Calculated properties

Calculations on pyrochlore lutetium stannate with an estimate of Ce³⁺'s light (r2SCAN+U ΔSCF and a learned potential's force constants, scaled to measurement) yield an estimated E_em (Ce³⁺, 5d→4f) of 2.89 eV.
Calculations on tetragonal LiBaMgAlSiN4 (I-4) with an estimate of Ce³⁺'s light (PBEsol ΔSCF and a learned potential's force constants, scaled to measurement) yield an estimated E_em (Ce³⁺, 5d→4f) of 1.76 eV.
With an estimate of Ce³⁺'s light (PBEsol ΔSCF and a learned potential's force constants, scaled to measurement), we obtain for orthorhombic Y3O4Cl (Cmcm) an estimated E_em (Ce³⁺, 5d→4f) of 3.08 eV.
With an estimate of Ce³⁺'s light (r2SCAN+U ΔSCF and a learned potential's force constants, scaled to measurement), we obtain for orthorhombic RbGdZnSe3 (Cmcm) an estimated E_em (Ce³⁺, 5d→4f) of 2.48 eV.
Calculations on tetragonal Ba2CaZrH2O4 (P4/mbm) with an estimate of Ce³⁺'s light (r2SCAN+U ΔSCF and a learned potential's force constants, scaled to measurement) yield an estimated E_em (Ce³⁺, 5d→4f) of 0.78 eV.
Calculations on rhombohedral Na2TlGdCl6 (R-3) with an estimate of Ce³⁺'s light (r2SCAN+U ΔSCF and a learned potential's force constants, scaled to measurement) yield an estimated E_em (Ce³⁺, 5d→4f) of 3.54 eV.
With an estimate of Ce³⁺'s light (PBEsol ΔSCF and a learned potential's force constants, scaled to measurement), we obtain for cubic La3Lu2Al3O12 (Ia-3d) an estimated E_em (Ce³⁺, 5d→4f) of 2.17 eV.
Calculations on monoclinic Gd6Al9SiO23N (C2) (site: Gd1) with an estimate of Ce³⁺'s light (PBEsol ΔSCF and a learned potential's force constants, scaled to measurement) yield an estimated E_em (Ce³⁺, 5d→4f) of 1.86 eV.